First-principles data

Task: estimate the HSE result for ordered GeSe$_{0.5}$S$_{0.5}$ (P2$_1$/m, monoclinic).
Answer: calculated band gap 1.5 eV
Experimentally, GeSe0.5S0.5 (alloy, Pnma) has a band gap of 1.38 eV (polarised absorption and photoreflectance).

Task: estimate the r²SCAN+rVV10 shifted to the HSE06 gap result for Rb$_2$PbUTe$_4$ (P2/m, monoclinic).
Answer: calculated onset above band gap 0.38 eV, onset of direct absorption at 10 per μm 2.31 eV, direct absorption at 589 nm 1.7 per μm and efficiency of an ideal solar cell 0.5 μm thick by direct absorption 18.8 %

Task: estimate the HSE result for Sn substituting for Pb in galena (PbS) (Fm-3m) (6.25% Sn).
Answer: lattice constant a 5.965 Å, mean distance from the doped site to its 6 nearest neighbours 2.947 Å and change in volume per atom -0.189 %

Q: What does r²SCAN give for interstitial fluorine neighboring antimony replacing silicon (F$_{i}$–Sb$_{Si}$) in zinc-blende Si$_{0.5}$Ge$_{0.5}$ (ordered alloy structure) (remark: Sb_Si–F_i(+2) can rearrange into a lower defect; at or just beyond a band edge in HSE06)?
A: The transition level above valence band (+2/0) is -0.27 eV.

Task: estimate the r²SCAN result for AgAsS2 (R-3) (at 300 K).
Answer: lattice thermal conductivity (a) 0.71 W/(m K), lattice thermal conductivity (b) 0.71 W/(m K) and lattice thermal conductivity (c) 0.50 W/(m K)

Task: estimate the r²SCAN+U result for GaAlVF$_6$ (P312, trigonal).
Answer: other spins edge below the valence band top 2.46 eV and other spins edge above the conduction band bottom 0.07 eV

Task: estimate the Stillinger-Weber (force field) result for Cd$_2$Zn$_5$Se$_7$ (R3m, rhombohedral).
Answer: shear modulus (Hill average) 29.53 GPa, Young's modulus (Hill average) 76.51 GPa, elastic constant C11 113.8 GPa, elastic constant C12 45.53 GPa, elastic constant C13 37.19 GPa and elastic constant C33 97.02 GPa

Task: estimate the r²SCAN result for SrLaAlO$_4$ (I4mm, tetragonal).
Answer: calculated least direct gap 3.73 eV

Task: estimate the r²SCAN on a learned potential's paths result for Cu$_{i}$ diffusion in Cu$_3$Sn (P6$_3$/mmc, hexagonal) (path: the easiest).
Answer: migration barrier 0.05 eV

Task: estimate the vdW-DF2 result for HfPdCuGa (F$\bar{4}$3m, cubic).
Answer: volume 17 Å³/atom

Task: estimate the r²SCAN result for a disordered solid solution of (Gd$_x$Bi$_{1-x}$)$_2$Sn$_2$O$_7$ (x = 0.625) (Fd$\bar{3}$m, cubic) (remark: The cell didn't keep the structure that is given, since the atoms of one kind of site moved 0.17 Å together, so its values are those of a distorted form).
Answer: mixing energy -4.4 meV/atom, interaction parameter -0.103 eV per shared site, density 7.95 g/cm³ and volume above Vegard's law 0.5 %

Q: What does r²SCAN+rVV10 give for Ba6PS4 (Cmcm)?
A: The electrons per atom (filled shells, Ba 5p) is 6.0, the band centre from the Fermi level (filled shells, Ba 5p) is -14.24 eV, the electrons per atom (filled shells, P 3p) is 4.9, the band centre from the Fermi level (filled shells, P 3p) is -1.83 eV, the electrons per atom (filled shells, S 3p) is 5.5 and the band centre from the Fermi level (filled shells, S 3p) is -3.57 eV.